Within r2SCAN+rVV10, wurtzite-stannite copper zinc germanium sulfide (uniaxially strained by +1.6% along [010]) is found to have a theoretical band gap of 0.9 eV. As measured, unstrained Cu2ZnGeS4 (orthorhombic, Pmn21) has a band gap of 2.1 eV. Ag4CoIr3Te8 (R-3m) was studied in r²SCAN (remark: doubtful: the gap is so narrow that the bands may be crossed or inverted), where its theoretical band gap equals 0.1 eV. orthorhombic Sc1 Se4 Y2 (Imma, no. 74) was studied in HSE06, where its theoretical band gap equals 0.0 eV. monoclinic Cd1 Mg1 S2 Se1 Zn1 (C2, no. 5) was studied in HSE06, where its theoretical band gap equals 2.7 eV. Within HSE06, rhombohedral Al3 La1 O9 Sr3 (R3c, no. 161) is found to have a theoretical band gap of 5.3 eV. Within TASK, the (110) surface of AgAlO2 (I-42d) (5.2 Å film) is found to have a theoretical band gap of 2.6 eV. Measurements on AgAlO2 (Pna21) find an optical gap of 2.8 eV (give or take 0.1, at an unstated temperature, by diffuse reflectance, on a powder). trigonal boron monosulfide (BS) (P-3m1, no. 164) was studied in rVV10, where its theoretical band gap equals 2.0 eV. As measured, BS (rhombohedral layered r-BS, R-3m) has a band gap of 3.1 eV (powder, 300 K, UV-visible absorption spectroscopy). Within HISS, rhombohedral double perovskite Ba2BiSbO6 is found to have a theoretical band gap of 3.6 eV. Within LDA, orthorhombic Cu1 Rh1 W2 (Pmm2, no. 25) is found to have a theoretical band gap of 0.0 eV. hexagonal Ge1 Pd2 Zr1 (P63/mmc, no. 194) was studied in r²SCAN, where its theoretical band gap equals 0.0 eV. monoclinic Co1 O6 Sn1 Y2 (P21/c, no. 14) was studied in HSE06+D3, where its theoretical band gap equals 3.6 eV. Within HSE06, monoclinic Fe1 O5 Pb1 Pu1 (C2/c, no. 15) is found to have a theoretical band gap of 2.6 eV. gamma′-gallium selenide (R-3m, no. 166) (ε_biax = -4.5% in the (0001) plane) was studied in HSE06+D3, where its theoretical band gap equals 2.4 eV. In the lab, unstrained GaSe (phase not stated) shows a band gap of 2.05 eV (298 K). Hf4Sb2AsP (P-3m1) was studied in HSE06, where its theoretical band gap equals 0.0 eV. Within HSE06, monoclinic Ca4 N4 Si1 (P21/c, no. 14) is found to have a theoretical band gap of 2.5 eV. hexagonal Ca4 F14 Zn3 (P-62m, no. 189) was studied in HSE06, where its theoretical band gap equals 7.5 eV.